First-principles data

crystal & space group & case & theory & remark & result & expt. \\
\hline
Sc2TiCoC3 & P4/mmm & double counting: fixed, bands: r2scan, kelvin: 600 & r2SCAN+DMFT at 600 K with a fixed double counting, paramagnetic & - & DMFT bandgap Eg in the PM phase 0.0 eV; maximum persistent local magnetic moment along one axis in the paramagnetic state (DMFT) 0.85 μB; maximum DMFT instantaneous local moment √⟨m_z²⟩ 1.58 μB & - \\
Ni2Pd6Te & I4/mmm & double counting: fixed, bands: pbesol, kelvin: 600 & PBEsol+DMFT at 600 K with a fixed double counting, paramagnetic & - & DMFT bandgap Eg in the PM phase 0.0 eV; maximum persistent local magnetic moment along one axis in the paramagnetic state (DMFT) 0.81 μB; maximum DMFT instantaneous local moment √⟨m_z²⟩ 1.07 μB & - \\
Ti2Mn3Ge & P63/mmc & double counting: fixed, bands: r2scan, kelvin: 600 & r2SCAN+DMFT at 600 K with a fixed double counting, paramagnetic & - & DMFT bandgap Eg in the PM phase 0.0 eV; maximum persistent local magnetic moment along one axis in the paramagnetic state (DMFT) 0.70 μB; maximum DMFT instantaneous local moment √⟨m_z²⟩ 2.13 μB & - \\
MnAl5 & P-62m & - & PBEsol+DMFT at 600 K with a fixed double counting, paramagnetic & - & DMFT bandgap Eg in the PM phase 0.0 eV; mass renormalisation factor within DMFT 1.47; Sommerfeld coefficient γ per formula unit from DMFT 9.0 mJ/(mol K²); instantaneous on-site magnetic moment m_inst (DMFT) 2.136 μB; long-time μ_loc (DMFT) 0.57 μB & - \\
Fe3Pd4Cu & P4/mmm & double counting: fixed, kelvin: 600 & r2SCAN+DMFT at 600 K with a fixed double counting, paramagnetic & - & DMFT bandgap Eg in the PM phase 0.0 eV; maximum persistent local magnetic moment along one axis in the paramagnetic state (DMFT) 2.83 μB; maximum DMFT instantaneous local moment √⟨m_z²⟩ 2.97 μB & - \\
Pr4Mn8GeSi3C4 & Pm & - & r2SCAN+DMFT at 600 K with a fixed double counting, paramagnetic & 4f levels left out; 4f moments left out & DMFT bandgap Eg in the PM phase 0.0 eV; long-time μ_loc (DMFT) 1.41 μB & - \\
Co2FeGa & Fm-3m & double counting: fixed, kelvin: 600 & PBEsol+DMFT at 600 K with a fixed double counting, paramagnetic & - & DMFT bandgap Eg in the PM phase 0.0 eV; long-time μ_loc (DMFT) 2.60 μB; instantaneous on-site magnetic moment m_inst (DMFT) 2.8 μB & Co2FeGa (Fm-3m): band gap 0 eV (metallic, no gap) \\
Li2NiPt6Ga3 & I4/mmm & double counting: fixed, bands: r2scan, kelvin: 600 & r2SCAN+DMFT at 600 K with a fixed double counting, paramagnetic & - & DMFT bandgap Eg in the PM phase 0.0 eV; mass renormalisation factor within DMFT 1.44; Sommerfeld coefficient γ per formula unit from DMFT 15.5 mJ/(mol K²); maximum persistent local magnetic moment along one axis in the paramagnetic state (DMFT) 0.35 μB; maximum DMFT instantaneous local moment √⟨m_z²⟩ 1.00 μB & - \\
Nb3Cr3C & Fd-3m & - & PBEsol+DMFT at 600 K with a fixed double counting, paramagnetic & - & DMFT bandgap Eg in the PM phase 0.0 eV; mass renormalisation factor within DMFT 1.19; Sommerfeld coefficient γ per formula unit from DMFT 4.6 mJ/(mol K²); instantaneous on-site magnetic moment m_inst (DMFT) 2.06 μB; long-time μ_loc (DMFT) 0.23 μB & - \\
YVNi & P-4m2 & double counting: fixed, bands: pbesol, kelvin: 600 & PBEsol+DMFT at 600 K with a fixed double counting, paramagnetic & - & DMFT bandgap Eg in the PM phase 0.0 eV; mass renormalisation factor within DMFT 1.40; Sommerfeld coefficient γ per formula unit from DMFT 14.7 mJ/(mol K²); maximum persistent local magnetic moment along one axis in the paramagnetic state (DMFT) 0.70 μB; maximum DMFT instantaneous local moment √⟨m_z²⟩ 2.12 μB & - \\
LaTiN2 & P4/nmm & double counting: following, bands: pbesol, kelvin: 600 & PBEsol+DMFT at 600 K, paramagnetic & - & DMFT bandgap Eg in the PM phase 0.0 eV; mass renormalisation factor within DMFT 1.05; Sommerfeld coefficient γ per formula unit from DMFT 2.8 mJ/(mol K²); maximum persistent local magnetic moment along one axis in the paramagnetic state (DMFT) 0.04 μB; maximum DMFT instantaneous local moment √⟨m_z²⟩ 1.35 μB & - \\
Ni2Pd5Zn & I4/mmm & double counting: fixed, kelvin: 600 & PBEsol+DMFT at 600 K with a fixed double counting, paramagnetic & - & DMFT bandgap Eg in the PM phase 0.0 eV; mass renormalisation factor within DMFT 1.80; Sommerfeld coefficient γ per formula unit from DMFT 49.4 mJ/(mol K²); maximum persistent local magnetic moment along one axis in the paramagnetic state (DMFT) 0.60 μB; maximum DMFT instantaneous local moment √⟨m_z²⟩ 1.07 μB & - \\